{"formula": "V7Pt", "sg": "I4/mmm", "xc": "DFT-r2SCAN", "C11 [GPa]": 309, "C12 [GPa]": 192, "C13 [GPa]": 149, "C33 [GPa]": 359, "C44 [GPa]": 68.2, "C66 [GPa]": 112}
{"formula": "BeZnSi2P4", "sg": "I-4", "case": "neutral Zn vacancy", "xc": "DFT-r2SCAN", "ΔM_tot per vacancy [μ_B]": 0.00}
{"formula": "Ba8PN2", "sg": "C2/m", "xc": "r2SCAN+rVV10", "crystal binding energy relative to isolated atoms [eV atom⁻¹]": 3.38, "ρ_calc [g/cc]": 3.35}
{"formula": "ZrWSi", "case": "(001) film, about 8 Å thick (on the ordered crystal's own axes), with Ta for the outermost Zr", "xc": "DFT-HSE06", "theoretical bandgap [eV]": 0.00}
{"formula": "LuAgPb", "sg": "P-62m", "xc": "DFT-r2SCAN", "nearest-neighbour bond length d(Ag–Pb) [Å]": 2.84, "nearest-neighbour bond length d(Lu–Pb) [Å]": 3.14}
{"formula": "Cu3WSe4", "sg": "P-43m", "xc": "DFT-r2SCAN", "ε_2^inter(0.5 eV)": 8.4, "ε_2^inter(0.75 eV)": 1.5, "ε_2^inter(1 eV)": 0.99, "ε_2^inter(1.25 eV)": 0.09, "ε_2^inter(1.5 eV)": 0.01, "ε_2^inter(2 eV)": 3.6}
{"formula": "Ti4ZnGa3", "sg": "Fmmm", "xc": "DFT-r2SCAN", "rigidity modulus [GPa]": 69.2, "Young's modulus (Y) [GPa]": 176, "Poisson coefficient": 0.27, "ρ_calc [g/cc]": 6.30, "K [GPa]": 127, "elastic anisotropy (universal index)": 1.2}
{"formula": "GeWO4", "sg": "C2/m", "xc": "DFT-r2SCAN", "ρ_calc [g/cc]": 8.68, "decomposition energy ΔE_d (compound minus competing phases) [meV atom⁻¹]": 68, "crystal binding energy relative to isolated atoms [eV atom⁻¹]": 5.79}
{"formula": "K3Y2SbTe6", "sg": "C2/m", "xc": "r2SCAN+rVV10", "main component V_zz of the EFG tensor at Y [×10²¹ V/m²]": 0.80, "η_Q(Y)": 0.02, "main component V_zz of the EFG tensor at Sb [×10²¹ V/m²]": -3.10, "η_Q(Sb)": 0.01, "magnitude of the Sb quadrupole coupling constant [MHz]": 40.7, "highest pure quadrupole resonance frequency of antimony [MHz]": 12.2}
{"formula": "Ti2Ni2GeSb", "sg": "I-42d", "xc": "DFT-r2SCAN", "rms displacement of Sb along c at 298 K [Å]": 0.065, "√⟨u_⊥c²⟩ of Sb at 298 K [Å]": 0.063}
{"formula": "chalcopyrite CdSnP2", "sg": "I-42d", "xc": "r2SCAN+rVV10 and r2SCAN", "α_e": 0.097, "polaron binding energy for electrons [meV]": 3.8, "electron polaron mass [m_e]": 0.076, "hole–LO-phonon Fröhlich coupling α_h": 0.196, "polaronic binding energy of a hole [meV]": 7.6, "mean polar LO phonon energy [meV]": 39}
{"formula": "Rh2Si3Te3", "sg": "R-3", "xc": "r2SCAN+rVV10", "enthalpy of formation [eV atom⁻¹]": -0.42}
{"formula": "HfZr2Pt4Sb4", "sg": "I-42m", "xc": "DFT-r2SCAN", "α_e": 0.129, "polaron binding energy for electrons [meV]": 2.9, "electron polaron mass [m_e]": 0.30, "mean polar LO phonon energy [meV]": 23}
{"formula": "NaLiScCl5", "sg": "C2/c", "xc": "r2SCAN+rVV10", "magnitude of the Li quadrupole coupling constant [MHz]": 0.033, "highest pure quadrupole resonance frequency of lithium [MHz]": 0.016, "main component V_zz of the EFG tensor at Sc [×10²¹ V/m²]": 1.80, "η_Q(Sc)": 0.58, "magnitude of the Sc quadrupole coupling constant [MHz]": 9.56, "highest pure quadrupole resonance frequency of scandium [MHz]": 1.98}
{"formula": "Ba2PdO3", "sg": "Immm", "xc": "DFT-PBEsol", "density of states within about 0.2 eV of the Fermi energy [states/eV per atom]": 0.156}
{"formula": "MgAlON", "sg": "Pca21", "xc": "DFT-HSE06", "net spin moment [μ_B/atom]": 0.00}
{"formula": "Ti4TaIn3", "sg": "I4/mmm", "xc": "DFT-r2SCAN", "5p-projected electron count per In site in the occupied bands": 2.5, "E_F-referenced center of mass of the occupied In 5p partial DOS [eV]": -2.80}
{"formula": "cubic Sc2O3", "sg": "Ia-3", "case": "interstitial B", "xc": "r2SCAN with HSE06 band edges", "remark": "further charges may be stable", "zero-phonon line (ZPL) for hole capture at q = +1 [eV]": 3.73, "lattice reorganization energy λ (h⁺ capture, initial q = +1) [eV]": 2.00, "⟨ħω⟩ (h⁺ capture, initial q = +1) [meV]": 65, "classical hole capture barrier (q = +1) [eV]": 0.38, "emission peak energy for radiative hole capture in charge state +1 [eV]": 1.73, "luminescence band width at 300 K for capture of a hole by the defect with charge +1 [eV]": 0.92}
{"formula": "ordered SrMg0.25Zn0.75", "sg": "P4/mmm", "xc": "DFT-PBEsol", "average volume per atom [Å^3/atom]": 29.6}
{"formula": "IrRhZnSi", "sg": "F-43m", "xc": "r2SCAN+D3(BJ)+SOC", "enthalpy of formation [eV atom⁻¹]": -0.59}
{"formula": "FeIn(AsO4)2", "sg": "I-4m2", "xc": "r2SCAN+U", "largest sphere-integrated spin magnetic moment [μ_B]": 4.12}
{"formula": "tetragonal SrO2(001) with a cubic Cu3TaSe4(100) overlayer", "xc": "r2SCAN+rVV10 with HSE06 band edges", "ΔE_v (Cu3TaSe4 relative to SrO2) [eV]": 1.32, "ΔE_c (Cu3TaSe4 relative to SrO2) [eV]": -0.99}
{"formula": "PtInGe", "sg": "F-43m", "xc": "r2SCAN+rVV10", "net spin moment [μ_B/atom]": 0.00}
{"formula": "Sc2Fe5GeB2", "sg": "P4/mbm", "xc": "DFT-r2SCAN", "ρλ along the worst axis [×10⁻¹⁶ Ω m²]": 25.1, "transport spin polarisation [%]": 50}
{"formula": "melt-quenched amorphous O60Zn20Sn20", "case": "Li on the Zn site, mean over sites", "xc": "DFT-r2SCAN", "remark": "the same calculation in HSE06 failed its lab check; a learned potential made the glass", "trap level E_t − E_v (0/-) [eV]": 0.18}
{"formula": "Mn3O5(OH)", "sg": "Pnma", "xc": "DFT-r2SCAN", "bulk modulus [GPa]": 135}
{"formula": "PaAs2", "sg": "P4/nmm", "xc": "rev-vdW-DF2", "ρ_calc [g/cc]": 9.72, "decomposition energy ΔE_d (compound minus competing phases) [meV atom⁻¹]": -118, "total density of states (TDOS) at E_F [per eV per atom]": 0.66}
{"formula": "Ca2ZnBi2", "sg": "Cmc21", "case": "p-type transport", "xc": "HSE06 with spin–orbit coupling", "max. power factor/τ (T = 300 K) [×10¹⁰ W/(m K² s)]": 1.7, "max. power factor/τ (T = 600 K) [×10¹⁰ W/(m K² s)]": 6.0, "max. power factor/τ (T = 900 K) [×10¹⁰ W/(m K² s)]": 12}
{"formula": "YbCoGe2", "sg": "Cmcm", "xc": "DFT-r2SCAN", "avg. Bader charge (Yb) [e]": 1.46, "avg. Bader charge (Co) [e]": -0.50, "avg. Bader charge (Ge) [e]": -0.48}
{"formula": "HfFe4Ag", "sg": "F-43m", "xc": "DFT-r2SCAN", "plasma frequency [eV]": 3.52, "root-mean-square Fermi velocity [×10⁵ m/s]": 4.72, "ρ_0 × λ [×10⁻¹⁶ Ω m²]": 21.3, "transport spin polarisation [%]": 68}
{"formula": "CsSnI3", "sg": "P4/mbm", "xc": "r2SCAN+rVV10", "average volume per atom [Å^3/atom]": 45.9, "experimental value": "CsSnI3 (Pnma): volume 43.59 Å³/atom (300 K, diffraction)"}
{"formula": "BaCu4As3", "sg": "P4/mmm", "case": "(102) surface", "xc": "DFT-r2SCAN", "WF [eV]": 4.30}